DFT results

trigonal rubidium magnesium rhodium chloride RbMgRhCl6 [P312] / HSE06 / calculated direct band gap 3.66 eV / calculated energy gap including spin-orbit interaction 3.59 eV
a-Ge–Te–S (36 at.% Ge, 39 at.% Te and 25 at.% S) / r2SCAN with HSE06's shift (remark: a learned potential made the glass) / real part of the refractive index at 1550 nm 3.424
wurtzite BN, [11-20]–[1-100] shear strain: +0.75% / TPSS / calculated smallest direct gap 8.636 eV; vs expt.: BN (hexagonal (layered), P63/mmc): smallest direct gap = 6.42 eV (film, 300 K, photocurrent excitation spectroscopy)
rhombohedral WSSe [R3m] / LDA / mean atomic volume 18.1 A^3/atom
cubic ordered GaSb0.75As0.25 [P-43m] / r2SCAN+rVV10 / E_above_hull 24 meV per atom / energy of cohesion 3.19 eV per atom / ρ_calc 5.55 g/cm³ / E_form (SOC) -0.241 eV per atom
Mg6TiO8 [Fm-3m] / r²SCAN / reciprocal of the direction-averaged inverse hole effective mass 2.018 m0
SmTlSe2 [R-3m], (11-20) surface, 4.2 Å film / HSE06 / total magnetic moment per atom 1.25 μB/atom
rhombohedral ordered Ge0.8Si0.2C [R3m] / TPSS / calculated E_gap 0.00 eV
orthorhombic barium neodymium gallium oxide BaNdGaO4 [P212121] / r²SCAN / Ga 4p orbital occupancy per atom 0.8 / centre of gravity of the occupied Ga 4p states with respect to the top of the valence band -2.71 eV / O 2p orbital occupancy per atom 5.0 / centre of gravity of the occupied O 2p states with respect to the top of the valence band -1.46 eV
rhombohedral magnesium zirconium nitride MgZrN2 [R-3m], ε_biax = -1% in the (0001) plane / r²SCAN / calculated smallest direct gap 2.375 eV
SiH on PbI2 / r2SCAN+rVV10 with HSE06 band edges / CBO (top layer relative to the bottom layer) 1.60 eV
rhombohedral Na-Ba-Cd-Sn compound Na2BaCd2Sn2 [R-3m] / r²SCAN / L* (CIELAB colour) 73 / CIELAB a* 2 / color parameter b* -5 / CIE 1976 a,b chroma 5
tetragonal Ba-Rh-Pt-In compound Ba2RhPt3In4 [P-4m2] / r²SCAN / electric field gradient Vzz at Ba 0.59 ×10²¹ V/m² / magnitude of the Ba quadrupole coupling constant 3.37 MHz / highest nuclear quadrupole resonance frequency of barium 1.68 MHz / EFG asymmetry (Rh) 0.00
Pd5Ag2Au5 [C2/m] / r²SCAN / second-order elastic constant C44 63.6 GPa / second-order elastic constant C55 51.0 GPa / second-order elastic constant C66 63.9 GPa / second-order elastic constant C15 4.8 GPa / second-order elastic constant C25 -2.1 GPa / second-order elastic constant C35 7.7 GPa
monoclinic C26H12Br4GaS14 [P21/m], ε_biax = +0.8% in the (001) plane / r2SCAN+D3(BJ) / longest Br bond length in the first coordination shell 2.343 angstrom
Im-3m Mo(100) on R-3m LaCuO2(01-12) / r2SCAN+rVV10 / shortest interatomic distance across the interface 1.97 angstrom / potential step due to the interface dipole 0.869 eV
BaBO3 [P1] / r²SCAN / static dielectric constant 8.2
film of SrF2(110) on Ti(10-11) / r2SCAN+rVV10 (remark: an idealized interface; this method failed its lab check) / inverse interface capacitance 1/Ci (ions relaxed) -1.6 m²/F / relaxed-ion interfacial contribution to the equivalent oxide thickness -0.5 angstrom
monoclinic sodium vanadium fluoride NaVF6 [C2/m] / r²SCAN / electric field gradient Vzz at Na -0.047 ×10²¹ V/m² / EFG asymmetry (Na) 0.78 / magnitude of the Na quadrupole coupling constant 0.119 MHz / highest nuclear quadrupole resonance frequency of sodium 0.065 MHz / electric field gradient Vzz at V -0.068 ×10²¹ V/m² / EFG asymmetry (V) 0.03
ZrNi–AlGaN2(10-10) interface / r2SCAN with HSE06 band edges (remark: this method failed its lab check) / electron barrier height 1.48 eV / hole barrier height 2.71 eV
BaSn2IF5 [Pmma], electrons / HSE06 + spin-orbit coupling / Seebeck coefficient S at T = 300 K and doping concentration 1e+18 cm⁻³ -414 uV/K / Seebeck coefficient S at T = 300 K and doping concentration 1e+19 cm⁻³ -223 uV/K / Seebeck coefficient S at T = 300 K and doping concentration 1e+20 cm⁻³ -79 uV/K / Seebeck coefficient S at T = 300 K and doping concentration 1e+21 cm⁻³ -57 uV/K
tetragonal Ru-Pt compound Ru5Pt4 [I4/mmm] / r²SCAN / N_4d(EF) of Ru in states/(eV·Ru atom) 1.05 / N_5d(EF) of Pt in states/(eV·Pt atom) 0.46
tetragonal Rh-Cu-Ga compound Rh2CuGa [P4/mmm] / r²SCAN / intraband plasma frequency 4.77 eV / root mean square (RMS) electron velocity on the Fermi surface 3.20 ×10⁵ m/s / ρλ 8.21 ×10⁻¹⁶ Ω m² / ωp,min 4.62 eV / maximum plasma frequency 5.06 eV / ρ0λ along the best axis 7.32 ×10⁻¹⁶ Ω m²
trigonal strontium calcium sulfide Sr2CaS3 [P-3m1], at 300 kelvin / r2SCAN+rVV10 / Λ_median of heat-carrying phonons 37 nm / median velocity of the phonons responsible for heat conduction 2.7 km s⁻¹ / median lifetime of heat-carrying phonons 13 ps
BaPdAlSi2 [I-4m2], (100) surface, 6.4 Å film / HSE06 (remark: doubtful: it includes the strain energy of another functional's geometry) / surface energy γ 0.96 J/m2
Y3MgPd8 [R3m] / r²SCAN / electric field gradient Vzz at Mg -0.25 ×10²¹ V/m² / EFG asymmetry (Mg) 0.00 / magnitude of the Mg quadrupole coupling constant 1.18 MHz / highest nuclear quadrupole resonance frequency of magnesium 0.355 MHz
tetragonal Cr5SiB2 [I4/mcm] / r²SCAN / average QTAIM charge of Cr 0.66 e / average QTAIM charge of Si -1.08 e / average QTAIM charge of B -1.12 e
BaPtGe2 [Cmcm] / r²SCAN / average QTAIM charge of Ba 1.25 e / average QTAIM charge of Pt -1.17 e / average QTAIM charge of Ge -0.04 e
KTlFe2Cl8 [C2/m] / r2SCAN+U+rVV10 / total magnetic moment per atom 0.00 μB/atom
P-6m2 WC(11-20) on R-3c Al2O3(01-12) / r2SCAN+rVV10 (remark: this method failed a lab check: work of separation) / work per unit area to separate the interface into two free surfaces 1.44 J/m2
triclinic Ge2Bi2Te5 [P1] / PET-OMat-S (machine-learned potential) / mean atomic volume 34.3 A^3/atom
orthorhombic Pd-Cu compound PdCu4 (151) surface [Cmmm] / r²SCAN / surface energy γ 1.54 J/m2